- TiZrGeSi3 (C2): DFT (r2SCAN) enthalpy of formation -0.46 eV per atom
- PbTeWO6 (P3): hybrid DFT (HSE06) enthalpy of formation -1.55 eV per atom
- InCdSeI (R3m): r2SCAN+rVV10 enthalpy of formation -0.52 eV per atom
- La8CuSn2 (P-1): PET-OMAD-S (machine-learned potential) enthalpy of formation -0.47 eV per atom
- AlIn4N2As3 (R3m): DFT (r2SCAN) enthalpy of formation -0.18 eV per atom
- 3R-copper(I) ferrite: PBE+U enthalpy of formation -1.25 eV per atom; vs observed: formation enthalpy = -512.9 kJ/mol (298 K)
- C-type scandium(III) oxide: DFT (LDA) (remark: doubtful: it includes the strain energy of another functional's geometry) enthalpy of formation -3.97 eV per atom; vs observed: formation enthalpy = -3.956 eV/atom (298 K, Kubaschewski thermochemical tables)
- Ta2Zr3C5 (R-3m): DFT (r2SCAN) enthalpy of formation -0.92 eV per atom
- Tl6Se2S (C2/m): HSE06+D3 enthalpy of formation -0.36 eV per atom
- CuIrTi4 (P4/mmm): DFT (r2SCAN) enthalpy of formation -0.43 eV per atom
- B5N2P2Sb (R3m): DFT (PBEsol) enthalpy of formation 0.11 eV per atom
- SnAu2Sr5 (I4/mcm): DFT (r2SCAN) enthalpy of formation -0.69 eV per atom
- Ga2Te2IBr (Cm): r2SCAN+rVV10 enthalpy of formation -0.53 eV per atom
- GaNiPdAg (Pmmm): DFT (PBEsol) (remark: doubtful: it relaxed to a cell whose proportions differ from the given one's by over 8%) enthalpy of formation -0.26 eV per atom
- Sc4SnGeO4 (Cmmm): MACE-MPA-0 (machine-learned potential) enthalpy of formation -2.54 eV per atom
- Ti3RhBa4O12 (P3m1): DFT (r2SCAN) enthalpy of formation -3.02 eV per atom